Calculations on the lanthanum lutetium selenide La3LuSe6 (Pnnm) with HSE06+D3 yield a theoretical minimum direct band gap of 0.84 eV. In experiments on it, the band gap is 1.26 eV (powder, diffuse reflectance). With r²SCAN+rVV10, we obtain for the 119Sn Mössbauer spectrum of Cs2RbSnSb2 (Ibam) a Sn Mössbauer shift δ (w.r.t. CaSnO3 or SnO2) of 2.66 mm/s, a ΔEQ(Sn) of 0.04 mm/s, an electric field gradient Vzz at Sn of -0.41 ×10²¹ V/m² and a ηQ(Sn) of 0.74.